Computed values

Within HSE06, In₃PSb₂ (I4̄m2, no. 119) is found to have a calculated lowest direct band-gap energy E_dir of 0.313 eV.

Within r2SCANh, LiTaIrAl (F-43m) (+4.5% biaxial strain in the (001) plane) is found to have a calculated lowest direct band-gap energy E_dir of 1.725 eV.

MgSbF5 (Immm) was studied in r2SCANh, where its calculated lowest direct band-gap energy E_dir equals 4.257 eV.

Within GW (G0W0@r2SCAN), BaSrSc4O8 (F-43m) is found to have a calculated lowest direct band-gap energy E_dir of 5.861 eV.

Within MS2, SrCaAgSb (F4̄3m, no. 216) (remark: doubtful: the gap is so narrow that the bands may be crossed or inverted) is found to have a calculated lowest direct band-gap energy E_dir of 0.178 eV.

Within PBEsol, Pb₃Se₂Te (P2/m, no. 10) (remark: doubtful: the gap is so narrow that the bands may be crossed or inverted) is found to have a calculated lowest direct band-gap energy E_dir of 0.032 eV.

hexagonal GeSb4Te7 (P-3m1) (+3% shear strain between [0001] and [1-100]) was studied in HSE06, where its calculated lowest direct band-gap energy E_dir equals 0.544 eV.

Within TASK, ordered Al₀.₆In₀.₄As₀.₄Sb₀.₆ (Cm, no. 8) is found to have a calculated lowest direct band-gap energy E_dir of 1.611 eV.

CsLi2Sb (Amm2) was studied in CAM-B3LYP, where its calculated lowest direct band-gap energy E_dir equals 3.464 eV.

Within DD-r2SCANH+SOC, MgGa₂PbN₄ (I4̄2m, no. 121) is found to have a calculated lowest direct band-gap energy E_dir of 1.750 eV.

ordered Cs₀.₄Li₀.₆H (C2/m, no. 12) was studied in DD-r2SCANH, where its calculated lowest direct band-gap energy E_dir equals 5.432 eV.

Within r2SCAN, Ca3Al2As4 (C2/c) (+1.2% biaxial strain in the (010) plane) is found to have a calculated lowest direct band-gap energy E_dir of 1.501 eV.

Within HSE06, Ca₃SiO (Imma, no. 74) is found to have a calculated lowest direct band-gap energy E_dir of 0.618 eV. In the lab, Ca3SiO (Imma) shows a band gap of 0.87 eV (powder, diffuse reflectance).

Within r2SCAN, ordered LiMg₀.₅Zn₀.₅N (R3m, no. 160) is found to have a calculated lowest direct band-gap energy E_dir of 1.881 eV.

Mg₂ZnC₃N₆ (C2/m, no. 12) (at 16 GPa) was studied in N12, where its calculated lowest direct band-gap energy E_dir equals 3.718 eV.

Within r2SCAN0, zinc-blende InP (+0.8% uniaxial strain along [110]) is found to have a calculated lowest direct band-gap energy E_dir of 2.213 eV. Experiment gives unstrained InP (cubic, F-43m) a band gap of 1.34 eV (293 K).

Within vdW-DF, CuGaSnSe₄ (I4̄, no. 82) is found to have a calculated lowest direct band-gap energy E_dir of 0.707 eV.

Within PBEsol, B2 RbI is found to have a calculated lowest direct band-gap energy E_dir of 3.665 eV. In the lab, RbI (rocksalt, Fm-3m) shows a band gap of 6.1 eV.

Within optB88-vdW, YSc₂AlN₄ (Pmmm, no. 47) is found to have a calculated lowest direct band-gap energy E_dir of 0.400 eV.

Al2SnO5 (Cmcm) was studied in HLE17, where its calculated lowest direct band-gap energy E_dir equals 4.074 eV.

HfSn2O6 (P-31m) was studied in GW (G0W0@HSE06), where its calculated lowest direct band-gap energy E_dir equals 5.252 eV.

Within r2SCAN+SOC, Sr₂LiCuP₂ (Pmm2, no. 25) (remark: doubtful: the gap is so narrow that the bands may be crossed or inverted) is found to have a calculated lowest direct band-gap energy E_dir of 0.131 eV.

MgZn₂SeTe₂ (P3m1, no. 156) (+1.2% uniaxial strain along [0001]) was studied in HSE06, where its calculated lowest direct band-gap energy E_dir equals 1.502 eV.

SnSiO4 (Cmmm) was studied in HSE06, where its calculated lowest direct band-gap energy E_dir equals 4.159 eV.

Cd₄BeS₅ (I4̄m2, no. 119) was studied in r2SCAN, where its calculated lowest direct band-gap energy E_dir equals 1.818 eV.

C₁₀H₈N₂ (P2₁/c, no. 14) (at 3 GPa) was studied in PBEsol+D3(BJ), where its calculated lowest direct band-gap energy E_dir equals 2.921 eV.

Within sX-LDA, CuAu-ordered CuAlS₂ (at 6 GPa) is found to have a calculated lowest direct band-gap energy E_dir of 2.998 eV. In experiments on CuAlS2 (I-42d) at ambient pressure, the band gap is 3.4 eV.

Within TPSSh, Na2SnGeTe4 (Fmm2) is found to have a calculated lowest direct band-gap energy E_dir of 0.898 eV.

Y2O2Se (P-3m1) (-2% uniaxial strain along [11-20]) was studied in HSE06, where its calculated lowest direct band-gap energy E_dir equals 3.323 eV.

Within HSE06, stannite Cu₂ZnSiS₄ (I4̄2m, no. 121) is found to have a calculated lowest direct band-gap energy E_dir of 2.576 eV. In experiments on Cu2ZnSiS4 (wurtz-stannite, Pmn21), the smallest direct gap is 3.39 eV (single crystal, E perpendicular to c, extrapolated to 0 K, piezoreflectance).

Within r2SCANh, RbInSe (Cmcm, no. 63) (+2% uniaxial strain along [010]) is found to have a calculated lowest direct band-gap energy E_dir of 0.551 eV.

ordered Sc₀.₂₅Ga₀.₂₅Al₀.₅N (R3m, no. 160) (+0.75% biaxial strain in the (0001) plane) was studied in DD-r2SCANH, where its calculated lowest direct band-gap energy E_dir equals 4.330 eV.